Within HSE06, YS₂ (yttrium disulfide) in C2/m is found to have a calculated band gap of 2.87 eV.

Within HSE06, LaTa₃O₉ in Pnma is found to have a calculated band gap of 4.33 eV. In the lab, LaTa3O9 (perovskite) shows a band gap of 3.87 eV.

Within WC, MnAlSn in I4mm is found to have a calculated band gap of 0.28 eV.

Cs2Ti4O9 in C2/m was studied in HSE06, where its calculated band gap equals 4.75 eV.

BaK₂HfSe₃S in P1 was studied in HSE06, where its calculated band gap equals 3.76 eV.

Within HSE06, BaCaHfZrO₆ in F4̄3m is found to have a calculated band gap of 4.99 eV.

Within r2SCAN, ScPtSi in P6̄m2 is found to have a calculated band gap of 0.00 eV.

Within HSE06, K₃ScPu₂S₆ in C2/m is found to have a calculated band gap of 2.48 eV.

LaZnAl2Si in Fmm2 was studied in optB88-vdW, where its calculated band gap equals 0.00 eV.

Within HSE06, Cu2HgTiS4 in P-42m is found to have a calculated band gap of 2.12 eV.

Within r²SCAN+rVV10, C18H14N4O2 in P-1 is found to have a calculated band gap of 2.61 eV.

Within sX-LDA, LaZr3 in Pmm2 is found to have a calculated band gap of 0.00 eV.

Al₄VO₇ in Cmcm was studied in HSE06, where its calculated band gap equals 2.46 eV.

MnIn₂TiO₆ in R3 was studied in HSE06, where its calculated band gap equals 2.53 eV.

Mn2CoAl in F-43m (-1.5% biaxial strain in the (110) plane) was studied in HSE06, where its calculated band gap equals 0.00 eV.

CaZn₂N₂ in P3̄m1 (based on the r2SCAN crystal structure) was studied in r²SCAN0, where its calculated band gap equals 2.83 eV. Measurements on it find a band gap of 1.92 eV (trigonal, isostructural to CaMg2N2, ceramic, 300 K, photoluminescence).